* Zr4RhC2 [Cmcm]: r²SCAN nearest neighbours (Zr–C) 2.30 Å, nearest neighbours (Zr–Rh) 2.60 Å
* BaCa4Te5 [C2/m, No. 12]: r2SCAN+rVV10 rms displacement at 298 K (Ba, a) 0.106 Å, rms displacement at 298 K (Ba, b) 0.103 Å, rms displacement at 298 K (Ba, c) 0.105 Å, rms displacement at 298 K (Ca, a) 0.112 Å, rms displacement at 298 K (Ca, b) 0.112 Å, rms displacement at 298 K (Ca, c) 0.112 Å
* Ag3CuS2 [I41/a, No. 88], p-type conduction: HSE06 with spin–orbit coupling highest power factor over relaxation time (300 K) 32 ×10¹⁰ W/(m K² s), highest power factor over relaxation time (600 K) 43 ×10¹⁰ W/(m K² s), highest power factor over relaxation time (900 K) 50 ×10¹⁰ W/(m K² s)
* Mn2RuSi [Pmm2]: r²SCAN formation energy -0.35 eV/atom
* Ge2Bi2TeSe5 [Cm]: r2SCAN+D3(BJ) calculated band gap 0.64 eV
* Cs4ZnP2 [R-3m, No. 166]: r2SCAN+rVV10 shifted to the HSE06 gap refractive index at 589 nm (across c) 2.49, refractive index at 589 nm (along c) 2.96
* Nd2Ga2Te [R-3m], (10-17) surface: r²SCAN work function 3.33 eV
* Ti3Co4Sn [P4/mmm, No. 123]: r²SCAN nearest neighbours (Ti–Co) 2.56 Å, nearest neighbours (Co–Sn) 2.66 Å
* chalcopyrite CuAlSe2: PET-OMat-S (machine-learned potential) volume 22.2 Å³/atom; vs experiment: volume 21.54 Å³/atom (diffraction)
* Na2HgSe2 [I4/mmm, No. 139]: HSE06 calculated band gap 1.97 eV
* Ca2Zn2Ge [C2/m, No. 12]: r²SCAN field gradient Vzz (Ge) -6.92 ×10²¹ V/m², field gradient's asymmetry (Ge) 0.93, quadrupole coupling size (Ge) 32.8 MHz, highest NQR line (Ge) 5.06 MHz
* Y2CoIrGa [Imm2]: r²SCAN mean Bader charge (Y) 1.60 e, mean Bader charge (Co) -0.81 e, mean Bader charge (Ir) -1.95 e, mean Bader charge (Ga) -0.45 e